Computed values

With DFT-r2SCAN, we obtain for monoclinic NiP2 a lowest Γ-point phonon frequency excluding acoustic modes (imaginary reported as negative) of 121.0 1/cm, a direction-averaged CLTE at 300 K of 3.944 ppm/°C, a macroscopic Grüneisen parameter at 300 K of 0.518, a C_p(300 K) of 61.80 J/(mol K) and an entropy at 298.15 K of 61.71 J/(mol K). When it is measured, the standard entropy is 73.3 J/(mol K) (298 K). When NiP2 (cubic pyrite type, Pa-3) is measured, the heat capacity is 66.96 J/(mol K) (ceramic, 303.64 K, calorimetry with 4He cooling).